First-principles data

| Compound | Symmetry | Case | experiment | Theory | Atomic volume [Å3/atom] |
|---|---|---|---|---|---|
| ordered Mg₀.₅Zn₀.₃₇₅Hg₀.₁₂₅F | R-3m | - | - | DFT-PBEsol | 16.7 |
| D03 Fe₃Ga | - | - | Fe3Ga (Pm-3m): volume 12.45 Å³/atom (diffraction) | WC | 11.6 |
| Rh₂AgB | R3m | - | - | DFT-r2SCAN | 13.1 |
| Sr₆N₃ClF₂ | P-3m1 | - | - | DFT-r2SCAN | 20.2 |
| LuPtIn | P-62m | - | - | DFT-r2SCAN | 20.8 |
| CaMnSnO₄ | Imma | - | - | r2SCAN+U | 13.5 |
| BaSrMgSbAs | Cmc2₁ | - | - | r2SCAN+rVV10 | 33.2 |
| Ta2Mo4CrWN4 | I4mm | - | - | SevenNet-l3i5 (machine-learned potential) | 12.1 |
| Ti3VWN5 | R3m | - | - | DFT-r2SCAN | 9.5 |
| Ca₃Cu₃(AsO₄)₄ | P2₁/c | - | volume 12.87 Å³/atom (diffraction) | r2SCAN+U | 13.2 |
| NaErCl4 | P2/c | - | - | r2SCAN+rVV10 | 26.2 |
| FrSbCl6 | C2/c | - | - | r2SCAN+rVV10 | 29.8 |
| C₈H₄As₂ | P2₁/c | - | - | optB88-vdW | 14.6 |
| PbBi₇O₈Cl₈ | Pm | no spin | - | HSE06+D3 | 18.2 |
| BaMgIn₂Ga | I-4m2 | - | - | DFT-r2SCAN | 27.8 |
| ordered Cu₂SiS₂Te₀.₅Se₀.₅ | Cm | - | - | SevenNet-0 (machine-learned potential) | 19.8 |
| CaCoSi | P4/nmm | - | - | r2SCAN+rVV10 | 18.8 |
| K₃CdH₅ | I4/mcm | - | - | mBEEF | 19.8 |
| Li₂CaAg₂As₂ | R-3m | +1.5% uniaxial strain along [0001] | - | PET-MAD-S 1.6 (machine-learned potential) | 19.0 |
| SrCuGe₃ | I4mm | - | - | MACE-MPA-0 (machine-learned potential) | 20.8 |
| CaAl₂Si₂O₇(OH)₂·H₂O | Cmcm | - | volume 8.90 Å³/atom (diffraction) | DFT-PBE | 9.2 |
| RbCoOs₂O₈ | C2/m | - | - | r2SCAN+U | 16.6 |
| naquite (FeSi) | - | +1.5% uniaxial strain along [110] | - | PET-MAD-S 1.6+D3(BJ) (machine-learned potential) | 10.6 |
| K₂CdZn₂O₄ | C2/m | - | - | DFT-r2SCAN | 15.1 |
| Na₂Ga₂O₂SeS | Pm | - | - | DFT-r2SCAN | 19.1 |
| In₂AlNSb₂ | P3m1 | at 6 GPa | - | DFT-HSE06 | 23.6 |
| CsCl-type ScAg | - | - | volume 19.86 Å³/atom (diffraction) | DFT-PBEsol | 19.3 |
| CsLaS₂ | R-3m | - | - | MACE-MPA-0 (machine-learned potential) | 33.2 |
| ordered As₄Se₀.₅S₂.₅ | C2/m | - | - | r2SCAN+D3(BJ) | 21.5 |
| Cu₃Zn₇ | C2/m | - | - | DFT-r2SCAN | 13.0 |
| RbBi₂ | Fd-3m | - | - | r2SCAN+rVV10 | 36.3 |
| OsOCl4 | I4/m | - | - | r2SCAN+rVV10 | 21.6 |